DFT results

In4Al3GaO12 (No. 2) by DFT (PBEsol) => formation energy per atom -2.18 eV atom⁻¹
TiNI (P4/nmm) by rVV10 => cell volume per atom 20.1 Å³/atom; vs experiment: TiNI (Pmmn): volume 20.68 Å³/atom (diffraction)
AgScCl4 (No. 65), (100) surface plane by DFT (r2SCAN) => γ_surf 0.06 J m-2
HfZrMo4O16 (No. 12), +3% strain applied along the [100] axis by DFT (PBEsol) => cell volume per atom 16.7 Å³/atom
GaAlB2P4 (No. 8), (010) surface plane, t_film = 8.7 Å by DFT (r2SCAN) => γ_surf 0.98 J m-2
CaAu2Ga2 (No. 129) by DFT (r2SCAN) => Vzz(Ca) 0.83 ×10²¹ V/m², ηQ(Ca) 0.00, magnitude of CQ(Ca) 0.820 MHz, max. NQR freq. (Ca) 0.176 MHz
Cs2MnF4 (Fmmm) by DFT (LDA) => me* 0.55 m_0
Al2Se2S (No. 109), for T = 600 K by r2SCAN+rVV10 => median mean free path of heat-carrying phonons 36 nm, median group velocity of heat-carrying phonons 2.4 km/s, median relaxation time τ of the heat carriers 15 ps
LaRh2Ga3 (No. 63) by DFT (r2SCAN) => volume-specific absorption cross-section σ_abs/V of a small sphere in H₂O (400–700 nm) 20 μm²/μm³, volume-specific absorption cross-section σ_abs/V of a small sphere in H₂O (700–1350 nm) 5.2 μm²/μm³
LiRuSi2O6 (No. 146) by DFT (r2SCAN) => theoretical energy band gap 0.46 eV
FeNb4S8 (No. 194) by DFT (r2SCAN) => Fe-3d N(EF) per eV per Fe atom 0.53, Nb-4d N(EF) per eV per Nb atom 0.73, S-3p N(EF) per eV per S atom 0.10
Ba3Ho4O9 (No. 155) by DFT (r2SCAN) => ⟨V_Bader⟩(Ba) 25.3 Å^3, ⟨V_Bader⟩(Ho) 13.4 Å^3, ⟨V_Bader⟩(O) 15.4 Å^3
amorphous germanium-silicon-arsenic-selenium (13 at.% Ge, 13 at.% Si, 7 at.% As and 67 at.% Se) by a learned potential => density (d) 3.581 g cm⁻³, number density 30.266 atoms/nm³, mean coordination number ⟨r⟩ 2.595
Mg4Au3Cu (No. 166), Pt_Au (14-fold site), 1 out of 12 by OFR2 => average DOS within approximately ±0.4 eV of the Fermi level 0.281 states/eV per atom
Cu2GeS3 (Cmc21) by EV93 (remark: doubtful) => orientationally averaged effective hole mass (harmonic average) 0.427 m_0
TiN(100) (Fm-3m)/Al5C3N(0001) (P6_3/mmc) interface by r2SCAN+rVV10 with HSE06 band edges (remark: this method failed a lab check: a barrier's change between two metals on one substrate) => ΦBn 0.461 eV, ΦBp 1.84 eV
In5As3Sb2 (No. 44) by DFT (r2SCAN) => lowest zone-center optical phonon frequency (negative if imaginary) 38.06 1/cm, isotropic average of the lattice thermal conductivity tensor at room temperature 10.87 W m-1 K-1, average κL at room temperature (isotopically pure) 10.90 W m-1 K-1
hcp Ti, C_i migration by DFT (r2SCAN) => migration energy barrier Em parallel to the (0 0 1) plane 1.98 eV, upper bound on the 3D migration barrier 2.06 eV
delafossite CuCrO2 by r2SCAN+U => distance to the convex hull 0.0 meV atom⁻¹, crystal density 5.62 g cm⁻³
Sr3AsN (No. 12) by r2SCAN + SOC => valence-band spin splitting 0.00 meV, valence-band spin-splitting constant 0.00 eV Å, conduction band spin-splitting energy 0.00 meV, conduction-band spin-splitting coefficient α 0.00 eV Å
MgHg2S3 (Imm2) by DFT (LDA) => me* 0.06 m_0
CsInSiO4 (No. 44) by DFT (r2SCAN) => ⟨V_Bader⟩(Cs) 38.0 Å^3, ⟨V_Bader⟩(In) 15.6 Å^3, ⟨V_Bader⟩(Si) 2.8 Å^3, ⟨V_Bader⟩(O) 18.4 Å^3
Sr2InSi2 (No. 65) by DFT (r2SCAN) => magnitude of CQ(In) 139 MHz, max. NQR freq. (In) 22.0 MHz, Vzz(Si) -2.43 ×10²¹ V/m², ηQ(Si) 0.44
AlNb3 (No. 71) by DFT (PBEsol) => cell volume per atom 17.2 Å³/atom